formula  space group  theory  Debye temperature [K]  measured
SmPd2Al3  P6/mmm  HSE06+D3  416  -
B2 CsBr  -  r2SCAN0  142  Debye temperature = 149 K (CsCl structure, 298 K, from elastic constants, from room-temperature elastic constants)
CsSCN  Pnma  r2SCAN0  144  Debye temperature = 132 K (from elastic constants, from room-temperature ultrasonic elastic constants)
A15 Nb3Ge  Pm-3n  PBE0  256  Debye temperature = 302 K (calorimetric, low-temperature specific heat)
grossular (Al2Ca3Si3O12)  -  PBE0  825  Debye temperature = 816 K (single crystal, from elastic constants, mean sound speed from measured single-crystal elastic constants)